According to r²SCAN, F6 Mo1 Sr1 [Fm-3m, no. 225] has a cell volume per atom of 21 A^3/atom.
At the r²SCAN level, NaLiNb2O4 [P-3m1] (at 300 K) shows a frequency at 50% cumulative lattice thermal conductivity for 100 nm grains of 179 cm-1 and a frequency at 90% cumulative lattice thermal conductivity for 100 nm grains of 297 cm-1.
According to BEEF-vdW, AlB2-type tantalum diboride [P6/mmm, no. 191] (biaxial ε_∥ = +2.4%, (10-10) plane) has a cell volume per atom of 10 A^3/atom. In experiments on unstrained TaB2 (P6/mmm), the volume is 8.98 Å³/atom (diffraction).
According to r2SCAN+rVV10 shifted to the HSE06 gap, Cl6 Ge1 Pb1 Rb2 [P1, no. 1] has a long-wavelength limit of the optical refractive index n_∞ of 2.01, an optical permittivity ε_opt of 4.02, a real refractive index (589 nm) of 2.15, a birefringence in the long-wavelength limit of 0.071, a 589 nm birefringence of 0.140 and a photon energy at which the direct absorption coefficient reaches 1 μm⁻¹ of 2.44 eV.
According to r2SCAN+rVV10 with HSE06 band edges, substitutional Cl on the Se site in Ge1 P1 Rb3 Se7 [P-1, no. 2] (2i site at (0.47, 0.48, 0.7)) has a charge-state transition level (0/-1) referenced to the VBM of 1.32 eV and a charge-state transition level (0/-1) under the CBM of 1.18 eV.
According to r2SCAN+rVV10, the (10-13) face of B6 Er1 Ho1 W1 [P6mm, no. 183] has an E_surf of 2.5 J m⁻².
According to r²SCAN, Al3 Fe1 Rh4 [P4/mmm, no. 123] (remark: metallic, and in good metals electrons carry most of the heat) has a ratio of bulk modulus to shear modulus of 1.92, a P-wave velocity V_P of 6.52 km/s, a transverse sound velocity of 3.62 km/s, an average acoustic velocity of 4.03 km/s, a T_Debye of 507 K and an amorphous limit of the lattice thermal conductivity of 1.4 W/(m K).
According to PET-OMAD-S (machine-learned potential), Mg2TiGeSe6 [R3] has a softest optical mode frequency at q = 0 (negative if unstable) of 65.95 cm-1.
At the r²SCAN level, Ge1 Li2 Pd3 [P-3m1, no. 164] shows an EFG V_zz (Li) of 0.02 ×10²¹ V/m², an EFG V_zz (Ge) of -3.59 ×10²¹ V/m², an EFG asymmetry parameter η at the Ge site of 0.00, a magnitude of C_Q(Ge) of 17.0 MHz and a highest pure quadrupole resonance frequency of germanium of 2.83 MHz.
At the r²SCAN level, ζ-dimanganese nitride shows a √⟨u_a²⟩ of Mn at 298 K of 0.072 Å, a u_rms(Mn) along b at 298 K of 0.074 Å, an rms vibrational amplitude of manganese in the c direction at 298 K of 0.074 Å, a √⟨u_a²⟩ of N at 298 K of 0.074 Å, a u_rms(N) along b at 298 K of 0.073 Å and an rms vibrational amplitude of nitrogen in the c direction at 298 K of 0.074 Å.
According to r²SCAN, interstitial N in Ti3SiN2 [P63/mmc] has a binding energy E_b of one inserted N atom of 1.17 eV, a relaxation volume Ω_rel of an interstitial nitrogen atom of 4.9 Å³ and a N-induced change in net cell magnetic moment (one atom added) of 0.00 μB.
At the r2SCAN+rVV10 with HSE06 band edges level, trigonal Sb2Te(0001) on a tetragonal TeO2(101) substrate (remark: this method failed a lab check: a barrier's change between two metals on one substrate) shows a Schottky barrier to the conduction band of 1.47 eV and a Schottky barrier to the valence band of 2.65 eV.
According to DFT-LDA, Nb1 Ru1 Sc1 [Pmmm, no. 47] (remark: doubtful: it includes the strain energy of another functional's geometry) has a formation energy from the elements of -0.2 eV atom⁻¹.
According to r²SCAN, Al2 Au7 Sn2 [P-1, no. 2] has a mean atoms-in-molecules (AIM) basin volume for Au of 22.8 Å³, a mean atoms-in-molecules (AIM) basin volume for Al of 6.8 Å³ and a mean atoms-in-molecules (AIM) basin volume for Sn of 20.6 Å³.
At the r2SCAN+DMFT at 600 K with a fixed double counting level, Fe1 Ni2 [Cmmm, no. 65] (double counting: fixed, bands: r2scan, kelvin: 600) shows a proportion of states on the magnetic ions at the poorer edge of the DMFT band gap, defined as 0 if the gap is absent or set by a broad band of 0.00 % and a DMFT lasting moment m averaged over the Fe sites of 2.31 μB.
According to r²SCAN, Eu3 Gd1 O16 P4 [Cm, no. 8] has a number of electrons in occupied 5d states per Eu atom of 1.1, a DOS-weighted average of E − E_VBM over occupied Eu 5d states of -3.49 eV, a number of electrons in occupied 4f states per Eu atom of 6.2, a DOS-weighted average of E − E_VBM over occupied Eu 4f states of -0.79 eV, a number of electrons in occupied 5d states per Gd atom of 1.1 and a DOS-weighted average of E − E_VBM over occupied Gd 5d states of -3.45 eV.
According to r2SCAN+U, Cr1 Li2 O8 V3 [C2/c, no. 15] has a T_C of 89 K, a mean-field critical temperature of 195 K, a Curie-Weiss temperature θ_CW of -21 K, a spin wave (SW) bandwidth W_SW of 155 meV, a magnon stiffness of 366 meV Å² and an exchange stiffness constant of 1.0 pJ/m.
According to GGA-PBEsol, In1 Ir2 Zr1 [P4/mmm, no. 123] has a softest optical mode frequency at q = 0 (negative if unstable) of 109.8 cm-1, a phonon-limited basal-plane resistivity at 300 K of 22.39 uOhm cm, a c-axis electron-phonon resistivity at 300 K of 4.482 uOhm cm, an EPC constant λ of 0.165 and an electron mean free path λ (300 K) of 18.32 nm.
According to r²SCAN, Ba3 Ca2 Sr1 [P4/mmm, no. 123] (remark: metallic, and in good metals electrons carry most of the heat) has a ratio of bulk modulus to shear modulus of 2.58, a P-wave velocity V_P of 2.36 km/s, a transverse sound velocity of 1.19 km/s, an average acoustic velocity of 1.34 km/s, a T_Debye of 103 K and an amorphous limit of the lattice thermal conductivity of 0.18 W/(m K).
According to r²SCAN, Ta3Pt2 [I4/mmm] has a formation energy from the elements of -0.5 eV atom⁻¹.
According to r2SCAN+rVV10 with HSE06 band edges, cubic CdTe(110) on top of cubic InSb(110) has a VBO (CdTe relative to InSb) of -0.737 eV and a CBO (CdTe relative to InSb) of 0.466 eV. Experimentally, the interface of InSb with CdTe has a valence band offset of 0.87 eV (in size, (100) face, room temperature deposit, not ordered, abrupt interface, soft X-ray photoemission).
According to r²SCAN, the (10-11) surface of Ta2CoAl3 [R-3m] (ending in CoAl2 over Ta and, on the other side, ending in Ta over Al) has a γ_avg of 2.25 J m⁻² and an isotropic part of the mean tensile surface stress of 1.8 N/m.
At the r2SCAN+rVV10 level, Ra3 S5 Ti1 [I4/mcm, no. 140] shows a mean atoms-in-molecules (AIM) basin volume for Ra of 30.3 Å³, a mean atoms-in-molecules (AIM) basin volume for Ti of 9.9 Å³ and a mean atoms-in-molecules (AIM) basin volume for S of 32.5 Å³.
According to r²SCAN, substitutional Fe on the Ni site (next to 9 Ni and 3 Pt) in Ni5 Pt3 [C2/m, no. 12] (1/15 substitution) has an energy of substitution of -0.5 eV.
At the r2SCAN+rVV10 level, Cd3 S2 Se1 [Fdd2, no. 43] shows a compression modulus of 60 GPa.
At the r²SCAN level, In2 S6 Ti1 Zr2 [C2/m, no. 12] shows an average net Bader charge per In atom of 0.76 e, an average net Bader charge per Zr atom of 2.07 e, an average net Bader charge per Ti atom of 1.66 e and an average net Bader charge per S atom of -1.22 e.
According to r²SCAN, iron thiogallate [P-42m, no. 111] (lattice fixed to that of FeGa2Se4) has a softest optical mode frequency at q = 0 (negative if unstable) of 107.2 cm-1.
According to r²SCAN, B2 Co5 Mg2 Ni1 [P4/mbm, no. 127] has a resistivity × MFP, worst axis of 43.8 ×10⁻¹⁶ Ω m² and a current spin polarisation P of 53 %.
At the r²SCAN level, C1 Pt1 Sc3 [Imma, no. 74] shows an average net Bader charge per Sc atom of 1.63 e, an average net Bader charge per Pt atom of -2.59 e and an average net Bader charge per C atom of -2.29 e.
According to r²SCAN, As4 Ca2 Hf1 Nb1 [P2/m, no. 10] has an EFG V_zz (Hf) of -8.97 ×10²¹ V/m², an EFG asymmetry parameter η at the Hf site of 0.54, a magnitude of C_Q(Hf) of 731 MHz, a highest pure quadrupole resonance frequency of hafnium of 152 MHz, an EFG V_zz (Nb) of -4.28 ×10²¹ V/m² and an EFG asymmetry parameter η at the Nb site of 0.68.
According to r²SCAN, Pt1 Sr2 Zn1 [Amm2, no. 38] has a reflectivity (450 nm) of 43 %, a reflectivity (550 nm) of 50 %, a reflectivity (633 nm) of 49 % and a reflectivity (650 nm) of 48 %.
According to r2SCAN+rVV10, glassy Ge-Se-Te (28 at.% Se and 28 at.% Te, balance Ge) (remark: a learned potential made the glass; this method failed its lab check; its conductivities tend to be low) has a κ_AF at 100 K of 0.158 W/(m K), a κ_AF at 150 K of 0.166 W/(m K), a κ_AF at 200 K of 0.169 W/(m K), a κ_AF at 250 K of 0.171 W/(m K), a κ_AF at 400 K of 0.173 W/(m K) and a κ_AF at 500 K of 0.173 W/(m K).